{"compound": "Nb5VSb2", "space_group": "#115", "method": "r2SCAN", "calculated band gap with spin-orbit coupling [eV]": 0.00}
{"compound": "SrPt2Zn9", "space_group": "I41/amd", "method": "r2SCAN", "calculated band gap with spin-orbit coupling [eV]": 0.00}
{"compound": "Zr2Sn", "space_group": "#129", "method": "r2SCAN", "calculated band gap with spin-orbit coupling [eV]": 0.00}
{"compound": "SnS", "space_group": "Pnma", "experiment": "band gap 1.01 eV (powder, diffuse reflectance spectroscopy)", "method": "dielectric-dependent hybrid r2SCAN", "calculated band gap with spin-orbit coupling [eV]": 1.31}
{"compound": "B0.923Ga0.077N", "space_group": "F-43m", "system": "random alloy", "method": "HSE06", "calculated band gap with spin-orbit coupling [eV]": 5.57, "calculated gap bowing [eV]": 1.74}
{"compound": "NbMnRuSn", "space_group": "#216", "method": "r2SCAN", "calculated band gap with spin-orbit coupling [eV]": 0.00}
{"compound": "SmY2Ta3O12", "space_group": "P2/c", "method": "HSE06", "remark": "4f levels left out", "calculated band gap with spin-orbit coupling [eV]": 5.62}
{"compound": "La6GaSn", "space_group": "P4/mmm", "method": "r2SCAN", "calculated band gap with spin-orbit coupling [eV]": 0.00}
{"compound": "PbMo6Se8", "space_group": "#148", "experiment": "band gap 0 eV (Chevrel phase, a metal, no gap)", "method": "HSE06", "calculated band gap with spin-orbit coupling [eV]": 0.00}
{"compound": "PdCu5Au6", "space_group": "#65", "method": "r2SCAN", "calculated band gap with spin-orbit coupling [eV]": 0.00}
{"compound": "MgHfPd2", "space_group": "#225", "method": "r2SCAN", "calculated band gap with spin-orbit coupling [eV]": 0.00}
{"compound": "Ba2RhCuSb2", "space_group": "P-6m2", "method": "r2SCAN+rVV10", "calculated band gap with spin-orbit coupling [eV]": 0.00}